C40 TaSi2: calculated and measured properties

Heat capacity at 300 K
- expt.: 65.34 J/(mol K) (heat capacity, 298.15 K)
- expt.: 15.624 cal/(mol K) (heat capacity, 298 K)
- expt.: 70.95 J/(mol K) (heat capacity, 300 K, sample contains 1.30 wt% C)
- calculated, r²SCAN: 66.6 J/(K mol TaSi2)

Band gap
- expt.: 0 eV (a metal, no gap)
- calculated, mBEEF: 0.00 eV
- calculated, mTASK: 0.00 eV
- calculated, PBEsol+SOC: 0.00 eV
- calculated, MS0: 0.00 eV
- calculated, r²SCAN: 0.00 eV
- calculated, PBE: 0.00 eV
- calculated, LDA: 0.00 eV
- calculated, HISS+SOC: 0.00 eV
- calculated, AM05: 0.00 eV
- calculated, PBEsol: 0.00 eV
- calculated, HSE12s: 0.00 eV
- calculated, HSE06: 0.00 eV
- calculated, MS-PBEl: 0.00 eV
- calculated, LDA (VWN): 0.00 eV

Lattice thermal conductivity at 300 K
- expt.: 22 W/(m K) (thermal conductivity, 298 K)
- expt.: 21.8 W/(m K) (thermal conductivity, 298 K)
- expt.: 0.38 W/(cm K), or 38 W/(m K) (thermal conductivity, hexagonal)
- calculated, r²SCAN: 20 W/(m K)

Lattice constant a
- expt.: 4.782 Å (CrSi2 type, hexagonal)
- calculated, revPBE+D3: 4.713 Å
- calculated, r2SCAN+D3: 4.752 Å
- calculated, BLYP: 4.897 Å
- calculated, HSE06+D3: 4.702 Å
- calculated, PBE: 4.807 Å
- calculated, HSE06: 4.775 Å
- calculated, LDA: 4.732 Å
- calculated, PBE0: 4.769 Å
- calculated, PBEsol: 4.765 Å
- calculated, r²SCAN: 4.78 Å
- calculated, HSEsol: 4.747 Å
- calculated, B3LYP: 4.845 Å
- calculated, r2SCAN0: 4.751 Å
- calculated, rev-vdW-DF2: 4.796 Å

Young's modulus
- expt.: 357 GPa
- expt.: 337 GPa (293 K)
- expt.: 359 GPa (295 K, resonant ultrasound spectroscopy)
- calculated, HSE06: 378.4 GPa
- calculated, HSEsol: 393.6 GPa
- calculated, PET-OMAD-S (machine-learned potential): 308.5 GPa
- calculated, PET-OMat-S (machine-learned potential): 311.6 GPa
- calculated, r²SCAN: 371 GPa
- calculated, PBE: 341.8 GPa
- calculated, r2SCAN+rVV10: 378 GPa
- calculated, PBEsol: 360.7 GPa

Bulk modulus
- expt.: 192.5 GPa (295 K, resonant ultrasound spectroscopy)
- calculated, PBE: 184.7 GPa
- calculated, HSEsol: 209.8 GPa
- calculated, r2SCAN+rVV10: 199 GPa
- calculated, HSE06: 201.4 GPa
- calculated, PBEsol: 197.3 GPa
- calculated, PET-OMAD-S (machine-learned potential): 179.2 GPa
- calculated, the RPA on the bulk modulus (on r2SCAN's orbitals): 193 GPa
- calculated, r²SCAN: 196 GPa
- calculated, PET-OMat-S (machine-learned potential): 180.1 GPa